Calculated properties

When Y2Mo3O12 (No. 155) is calculated with PBE, the enthalpy of formation is -2.57 eV per atom.
We ran r2SCAN on RbNaSiO3 (No. 41) and found that its enthalpy of formation is -2.48 eV per atom.
Experiment gives Cs2NaLaCl6 (Fm-3m) a formation enthalpy of -2391 kJ/mol (ideal cryolite (elpasolite), cubic, single crystal, 298 K, solution calorimetry with thermochemical cycle). We ran r²SCAN+rVV10 on elpasolite Cs2NaLaCl6 and found that its enthalpy of formation is -2.53 eV per atom.
When ZrPtP (No. 187) is calculated with PBE, the enthalpy of formation is -1.12 eV per atom.
We ran PBE on LaZrNb8 (No. 129) and found that its enthalpy of formation is 0.04 eV per atom.
When Pt2HfGa (I4/mmm) is calculated with r2SCAN, the enthalpy of formation is -0.90 eV per atom.
We ran r²SCAN+rVV10 on Na3TlCl4 (No. 221) and found that its enthalpy of formation is -1.82 eV per atom.
We ran r²SCAN+rVV10 on BaAlGeH (P-3m1) and found that its enthalpy of formation is -0.64 eV per atom.
When HoCo3B2 (No. 191) is calculated with r2SCAN, the enthalpy of formation is -0.44 eV per atom.
When AgTaS2 (No. 194) is calculated with r2SCAN, the enthalpy of formation is -0.90 eV per atom.
We ran r²SCAN+rVV10 on SnSbTe (No. 164) and found that its enthalpy of formation is -0.18 eV per atom.
When NbMoCN (No. 156) is calculated with PBEsol, the enthalpy of formation is -0.69 eV per atom.